Computed values

We ran hybrid DFT (HSE06) on Pb3MoO6 [C2/m] and found that its calculated smallest direct gap is 1.990 eV and its hole mass (harmonic mean over directions) is 0.577 m_e.
We ran DD-r²SCANH on MgZnCd2Te4 [Cm] and found that its calculated smallest direct gap is 2.316 eV.
We ran GW (G₀W₀@r²SCAN) on cubic SnO2 [Pa-3] (+1.12% shear strain between [110] and [001]) and found that its calculated smallest direct gap is 2.712 eV. When unstrained SnO2 (rutile, P42/mnm) is measured, the band gap is 3.8 eV (powder, UV-vis-NIR diffuse reflectance).
When LaYMo2N6 [Pm] (+2.4% uniaxial strain along [001], other dimensions held) is calculated with DFT (r2SCAN), the calculated smallest direct gap is 1.475 eV.
When LiAgAlInS4 [I-4] (+2.25% shear strain between [001] and [100]) is calculated with hybrid DFT (HSE06), the calculated smallest direct gap is 3.066 eV, the energy relative to the unstrained cell is 1.025 meV/atom and the shear stress is 0.660 GPa.
We ran PBEsol+U on BaSrCu2S2F2 [P4mm] (+3.6% shear strain between [110] and [001]) and found that its calculated smallest direct gap is 2.138 eV.
When Na2UO4 [I4/mmm] is calculated with mTASK, the calculated smallest direct gap is 2.659 eV.
When GaAl6Sb4As3 [R3m] (+1.5% biaxial strain in the (0001) plane) is calculated with revTPSS, the calculated smallest direct gap is 0.409 eV.
We ran hybrid DFT (HSE06) on MgCdTe2 [P-4m2] and found that its calculated smallest direct gap is 2.344 eV.
When In2O3 [Cmc21] is calculated with hybrid DFT (HSE06), the calculated smallest direct gap is 2.709 eV. In the lab, In2O3 (cubic bixbyite, Ia-3) shows a band gap of 2.7 eV (single crystal, photoemission).
We ran DFT-PBEsol on Y3Sc2AlN6 [P3m1] (remark: doubtful: the gap is so narrow that the bands may be crossed or inverted) and found that its calculated smallest direct gap is 0.722 eV.
We ran mBEEF on Li2TlCl3 (010) [Immm] (7.7 Å film) and found that its calculated smallest direct gap is 3.933 eV.
When Nb3VN4 (11-20) [P3m1] (4.7 Å film) is calculated with hybrid DFT (HSE06), the calculated smallest direct gap is 0.465 eV.
When HgGaSbTe [R3m] is calculated with hybrid DFT (HSE06), the calculated smallest direct gap is 0.195 eV.
We ran TASK on SnCl3 [C2/m] (at 2 GPa) (remark: doubtful: the cells may differ in a second way, such as a distortion that only some of them made, so their differences needn't come from the stated change) and found that its calculated smallest direct gap is 3.298 eV.
When Ga2Sc2AlN5 [R3m] (at 3 GPa) is calculated with DFT-PBEsol, the calculated smallest direct gap is 1.350 eV.